Computed values

* FeIn2SnO6 in P1: r2SCAN+U hole eff. mass (26° from [01−1]) 30 m₀
* Ba2MgSb2 in Cmc2_1: r2SCAN refractive index na (E ∥ a) 2.993, refractive index for light polarized along the b axis 2.879, refractive index for polarisation parallel to the c-axis 2.955
* ZrPdAu in I4mm: r2SCAN unscreened Drude ħω_p 4.38 eV, smallest principal value of unscreened ħω_p 4.02 eV, lowest plasmon frequency 11.53 eV, interband absorption edge 0.68 eV, solar absorptance αs (opaque) 54 %, luminous transmittance of a 10 nm thick film 23 %
* InAsSe3 in Cmc2_1, Sn dopant on an In site: r2SCAN+rVV10 with HSE06 band edges (remark: further charges may be stable) luminescence band width at room temperature for capture of a hole by the defect with charge -1 0.28 eV
* Mn5Te4 in I4/m: MACE-MPA-0 (machine-learned potential) G_VRH 22.11 GPa, E_VRH 53.48 GPa, c11 45.94 GPa, c12 30.21 GPa, c13 12.28 GPa, c33 75.31 GPa
* Ni4VO4(PO4)F2 in P21/c: r2SCAN maximum magnetic moment on an individual atom 1.66 Bohr magnetons, saturation magnetic polarisation Js 0.00 T, magnetic energy difference ΔE = E_other − EFM (lowest-energy other order) -10 meV per magnetic atom
* Ti4N5 in I4/m, (130) slab: r2SCAN surface formation energy 1.27 J/m^2
* Ag3AsO4 in C2/c: r2SCAN cell volume per atom 14.7 A^3/atom; vs observed: Ag3AsO4 (P-43n): volume = 14.31 Å³/atom (diffraction)
* LaSc2Fe in P4/mmm: r2SCAN Curie point Tc 701 K, magnetic transition temperature (MFA) 1080 K, TCW 1080 K, total magnon bandwidth W_mag 395 meV
* Ag2ZnIn2 in C2/c: r2SCAN cell volume per atom 19.7 A^3/atom
* 1L-BiOCl/1L-GaS: HSE06 with r2SCAN's spin-orbit shift computed bandgap of GaS 3.30 eV, computed bandgap of BiOCl 3.51 eV
* MgCoNi in Amm2: r2SCAN net magnetic moment μ 0.66 μ_B/atom
* Na2PdF5 in C2/m: HSE06 largest sphere-integrated Pd moment magnitude 0.56 Bohr magnetons
* VCrIr6 in P4/mmm: PBEsol+DMFT largest lasting magnetic moment of any d shell in the paramagnetic regime 1.191 Bohr magnetons, maximum equal-time d-shell moment 2.308 Bohr magnetons, m*/m_band 1.659
* CrCoIr2 in Cmcm: r2SCAN C44 79.9 GPa, C55 139 GPa, C66 149 GPa
* ZnC2S2O6F6 in R-3: r2SCAN+rVV10 and r2SCAN electron–LO-phonon coupling constant αe 4.49, polaron binding energy for electrons 252 meV, hole polaron coupling constant (Froehlich alpha) 7.06, average ħω_LO 50 meV
* Tl3AsSe3 in R3m, +2.25% [1-100] uniaxial strain, lateral dimensions fixed: rev-vdW-DF2 computed lowest direct band-gap energy E_dir 0.647 eV; vs observed: unstrained Tl3AsSe3 (R3m): band gap = 1.3 eV
* CaGeF in R-3m: r2SCAN formation energy relative to the convex hull 55 meV per atom, E_coh 4.63 eV per atom, mass density 3.98 g/cm3
* FePt4Pd4 in I4/mmm: OFR2 net magnetic moment μ 0.61 μ_B/atom
* Ca6PtAg in Amm2, +2.25% [010] uniaxial strain: r2SCAN D(E) averaged from about 0.2 eV below to about 0.2 eV above EF 0.684 states/eV per atom, strain-induced change in total energy 1.274 meV per atom, uniaxial stress (tension positive) 0.609 GPa
* La6MnSb2 in P-62m: r2SCAN+rVV10 K0 42 GPa
* Ba4ZnSi3 in Pmm2: r2SCAN imaginary part of the interband dielectric function at 0.5 eV 25, imaginary part of the interband dielectric function at 0.75 eV 19, imaginary part of the interband dielectric function at 1 eV 15, imaginary part of the interband dielectric function at 1.25 eV 15, imaginary part of the interband dielectric function at 1.5 eV 13, imaginary part of the interband dielectric function at 2 eV 12
* AlTi2Te4 in C2/m: HSE06 computed minimum direct energy gap 0.81 eV
* Cu2HfTe2S in C2/m, Mg on Cu's site, site 4i at 0.05 0 0.14, in the growth that favours it most: r2SCAN with HSE06 band edges E_form (EF at midgap) 0.87 eV